Computed values

Q: What does PET-OMat-S (machine-learned potential) give for V2SiGeO4 (R-3m) (1 + 1 superlattice) (remark: doubtful: it relaxed to a cell whose proportions differ from the given one's by over 8%)?
A: The bulk elastic modulus is 125 GPa.

Q: What does r2SCAN+U give for Zn3Fe2(SeO3)6 (P21/c)?
A: The bulk elastic modulus is 54 GPa.

Measurements on ZnS (F-43m) find a bulk modulus of 77.1 GPa.
Q: What does B3LYP give for zinc-blende ZnS (F-43m)?
A: The bulk elastic modulus is 68 GPa.

Task: estimate the DFT (r2SCAN) result for Hf4BO3 (Pm-3m).
Answer: bulk elastic modulus 216 GPa

Q: What does DFT (r2SCAN) give for YAgZnAl (F-43m)?
A: The bulk elastic modulus is 88 GPa.

Q: What does SevenNet-l3i5 (machine-learned potential) give for ZnCoPd6 (P-6m2) (1/1 superlattice)?
A: The bulk elastic modulus is 171 GPa.

Q: What does r2SCAN+U give for V6O11 (P-1)?
A: The bulk elastic modulus is 198 GPa.

Q: What does r2SCAN+rVV10 give for Zn2P2S6 (R-3)?
A: The bulk elastic modulus is 36 GPa.

Task: estimate the hybrid DFT (HSE06) result for Cd2ScGe (P4/mmm).
Answer: bulk elastic modulus 71 GPa

Q: What does DFT (r2SCAN) give for GaAlI4 (Pna21)?
A: The bulk elastic modulus is 6 GPa.

Q: What does DFT (r2SCAN) give for Fe2Ni9Sb (P4/mmm)?
A: The bulk elastic modulus is 199 GPa.

Task: estimate the r2SCAN+rVV10 result for Hg3Zn3Se4S2 (Fdd2).
Answer: bulk elastic modulus 64 GPa

Q: What does HSE12s give for Ta4W3Ir (Pmmm)?
A: The bulk elastic modulus is 279 GPa.

Q: What does DFT (r2SCAN) give for Lu3HfN4 (Cmmm)?
A: The bulk elastic modulus is 212 GPa.

Q: What does DFT (PBEsol) give for NbRhPtAg (I-4m2)?
A: The bulk elastic modulus is 238 GPa.

Q: What does hybrid DFT (HSE06) give for WPt2Ni (Pmmm)?
A: The bulk elastic modulus is 296 GPa.

Q: What does r2SCAN+rVV10 give for C4H6CuN8 (P21/c)?
A: The bulk elastic modulus is 18 GPa.

Task: estimate the r2SCAN+U result for Y2Cr2O7 (I41/a).
Answer: bulk elastic modulus 209 GPa

Task: estimate the PET-OMAD-S+D3(BJ) (machine-learned potential) result for InAl2Te3 (C2/m).
Answer: bulk elastic modulus 30 GPa

Q: What does DFT (r2SCAN) give for Y2Th (R-3m)?
A: The bulk elastic modulus is 46 GPa.

Q: What does DFT (r2SCAN) give for NiOsO4 (Cmmm)?
A: The bulk elastic modulus is 198 GPa.

Q: What does DFT (r2SCAN) give for FePd3Al4 (P4/mmm)?
A: The bulk elastic modulus is 158 GPa.

Q: What does DFT (r2SCAN) give for Sn8Si4TeSe5S10 (P1)?
A: The bulk elastic modulus is 18 GPa.

Task: estimate the DFT (r2SCAN) result for Ba5Ta4O15 (P-3m1).
Answer: bulk elastic modulus 127 GPa